Simulation summary

| Crystal | Space group | Case | Method | Remark | Result | measured |
|---|---|---|---|---|---|---|
| GdYP2 | R-3m, no. 166 | (0001)-plane biaxial strain: +2.4%, cell clamped out of plane | r2SCAN | - | net magnetic moment μ 1.75 μB/atom | - |
| Ca3MgIr3 | Cmcm, no. 63 | - | r2SCAN | - | volume 22.2 Å3/atom | - |
| Se3S2 | Cc, no. 9 | - | r2SCAN+rVV10 and r2SCAN | signs depend on the cell's orientation | piezoelectric constant e11 -0.06 C/m²; piezoelectric constant e12 -0.03 C/m²; piezoelectric constant e13 -0.04 C/m²; piezoelectric constant e15 -0.02 C/m²; piezoelectric constant e24 -0.02 C/m²; piezoelectric constant e26 -0.01 C/m² | - |
| TiS | P-6m2, no. 187 | - | r2SCAN | - | crystallographic density Dx 4.45 g/cm^3; energy above the convex hull of competing phases -124 meV per atom; density of states at the Fermi level 0.146 per eV per atom | TiS (P63/mmc): density 4.57 g/cm³ (x-ray) |
| Hg2Mg2S3Se | Pmm2, no. 25 | - | PBEsol | doubtful | ⟨ε∞⟩ 6.859; n_avg (long-wavelength limit, mean over directions) 2.619 | - |
| Y3InS6 | Cmc21, no. 36 | - | HSEsol | - | calculated band gap 3.00 eV | - |
| cubic Bi12GeO20(100) on top of orthorhombic SrIn2O4(001) | - | - | r2SCAN+rVV10 | - | shortest interatomic distance across the interface 2.17 Å | - |
| tetragonal Mg2TiO4 | - | (100) slab, outermost layer half a plane of O, subsurface 2 Mg and, on the other side, outermost layer half a plane of O, subsurface Mg3TiO4, 2 O and 2 Ti | r2SCAN | - | γ_avg 1.67 J m-2; height of occupied surface states above the valence-band maximum (VBM) 0.47 eV; average isotropic surface stress (positive = tensile) 0.4 N/m | - |
| Nb5Ga3 | I4/mcm, no. 140 | - | r2SCAN | - | bare Drude plasma energy 2.79 eV; lowest of the three principal unscreened plasma energies 2.07 eV; lowest plasmon energy ħω_pl 20.15 eV; solar absorptance αs (opaque) 42 %; daylight transmittance of a 10 nm film 18 %; width of the hyperbolic frequency range 0.00 eV | - |
| Ca2Cu2PAs | P-6m2 | -1.6% uniaxial strain along [1-100] | MACE-MPA-0 (machine-learned potential) | without LO-TO splitting | maximum zone-center phonon frequency (no LO-TO splitting) 263 cm-1 | - |
| W2SeS3 | Pm | V on W's site, site 1b at 0.49 0.5 1.0, in the growth that favours it most | r2SCAN+rVV10 with HSE06 band edges | - | defect formation enthalpy with the Fermi energy at midgap -0.24 eV | - |
| CsMg4As3 | P4/mmm, no. 123 | - | PBEsol | - | lowest optical phonon frequency at Γ (imaginary shown as negative) 37.71 cm-1 | - |
| HfZrO4 | P-1, no. 2 | at 300 kelvin | r2SCAN | - | 50% quantile of the κL-weighted phonon frequency distribution 79 cm-1; 90% quantile of the κL-weighted phonon frequency distribution 274 cm-1 | - |
| stannite Cu2CdSiTe4 | I-42m | -1.2% biaxial strain in the (110) plane | r2SCAN | - | electron effective mass 0.20 m_e | - |
| alpha-Sb2Te3 | - | - | Boltzmann equation in r2SCAN+D4 | - | fractional contribution of intermode tunnelling to κph at T = 300 K from the phonon Boltzmann equation in r2SCAN 11.00 %; average lattice thermal conductivity at 300 K from the Boltzmann transport equation with r2SCAN 1.49 W/(m K); average frequency-normalised phonon linewidth at 300 K (Boltzmann transport, r2SCAN) 3.60 %; minimum principal component of κph(300 K) from the BTE at the r²SCAN level 0.61 W/(m K); r2SCAN Boltzmann-transport lattice thermal conductivity anisotropy (highest/lowest direction) at 300 K 3.18 | thermal conductivity 2.4 W/(m K) (tetradymite, 300 K) |
| hexagonal TaSi2(10-11)/TiO2(100) [P42/mnm] | - | - | r2SCAN+rVV10 with HSE06 band edges | this method failed a lab check: a barrier's change between two metals on one substrate | n-type SBH 0.45 eV; p-type SBH 2.93 eV | - |
| SiC0.613 glass (2.280 g/cc) | - | - | r2SCAN+rVV10 | a learned potential made the glass; this method failed its lab check; its conductivities tend to be low | Allen–Feldman κ at 600 K 0.891 W/(m K) | - |
| MnFe11Ir4 | Pm-3m, no. 221 | biaxial ε∥ = +1.6%, (001) plane | r2SCAN | - | volume 13.0 Å3/atom | - |
| MgIr2Sn | P4/mmm, no. 123 | - | r2SCAN | - | EFG Vzz (Mg) 0.68 ×10²¹ V/m²; quadrupole asymmetry parameter for magnesium 0.00; abs(CQ) for Mg 3.26 MHz; position of the highest-frequency peak in the magnesium NQR spectrum 0.979 MHz; EFG Vzz (Sn) -4.07 ×10²¹ V/m²; quadrupole asymmetry parameter for tin 0.00 | - |
| HfSiO4 | I41/amd | - | r2SCAN, quasi-harmonic to first order | - | r²SCAN orientation-averaged coefficient of linear thermal expansion at 300 K 2.8 ×10⁻⁶ K⁻¹; r²SCAN mean coefficient of linear thermal expansion (CLTE) between 300 and 1000 K 3.9 ×10⁻⁶ K⁻¹; average Grüneisen parameter at 300 K (r2SCAN) 0.76; isochoric temperature derivative of pressure at 300 K from r2SCAN 1.93 MPa/K | linear thermal expansion coefficient 3.6 10⁻⁶/K (298 to 1573 K, XRD) |
| BeS | R3m | Li on Be's site | r2SCAN, against HSE06's band edges | - | EA − EV of the dopant 0.56 eV; deepest defect level measured from the nearest band edge 0.56 eV | - |
| V3SBr7 | Cm, no. 8 | - | r2SCAN+U+rVV10 | - | magnetization 0.25 T | - |
| RbNa2Sc3Se6 | Cm, no. 8 | - | PET-OMAD-S (machine-learned potential) | - | lowest optical phonon frequency at Γ (imaginary shown as negative) 78.56 cm-1 | - |
| K6OS2 | P-62m, no. 189 | - | r2SCAN+rVV10 | - | enthalpy of formation -1.20 eV atom⁻¹ | - |
| Pb3MgS4 | Pmn21 | - | PET-MAD-S 1.6 (machine-learned potential) | - | enthalpy of formation -0.88 eV atom⁻¹ | - |
| Hg(PF6)Cl | C2, no. 5 | - | r2SCAN+rVV10 shifted to the HSE06 gap | - | refractive index at 589 nm normal to the bc plane 1.54; refractive index for 589 nm light polarised parallel to the b-axis 1.60; refractive index nc at 589 nm 1.93 | - |
| Sr3Cr2TiO9 | C2, no. 5 | - | r2SCAN+U and PBEsol+U | signs depend on the cell's orientation | d34 1.3 pC/N; d36 0.4 pC/N | - |
| In2SnGeTe4 | P2/m | - | HSE06 | - | DOS within ~0.2 eV of EF 0.352 states/eV per atom | - |
| Sr4Ce3PuN8 | R-3m, no. 166 | - | r2SCAN | - | NN Pu–N separation 2.41 Å; NN Ce–N separation 2.43 Å; NN Sr–N separation 2.72 Å | - |
| Zr2Ni14Si3 | R-3m | - | r2SCAN | - | reflectivity for light of wavelength 450 nm 59 %; reflectivity for light of wavelength 550 nm 63 %; reflectivity for light of wavelength 633 nm 65 %; reflectivity for light of wavelength 650 nm 66 % | - |
| MgPd2Sn | P4/mmm, no. 123 | - | r2SCAN | - | per-atom electron population of the occupied Pd(4d) states 9.5; centroid of the occupied Pd 4d PDOS (EF = 0) -3.43 eV; per-atom electron population of the occupied Sn(5s) states 1.4; centroid of the occupied Sn 5s PDOS (EF = 0) -8.30 eV; per-atom electron population of the occupied Sn(5p) states 3.0; centroid of the occupied Sn 5p PDOS (EF = 0) -3.87 eV | - |
| K3Tb(PO4)2 | P21/m, no. 11 | - | r2SCAN | 4f levels left out | convex hull distance ΔE_hull 0.0 meV per atom; crystallographic density Dx 3.98 g/cm^3 | - |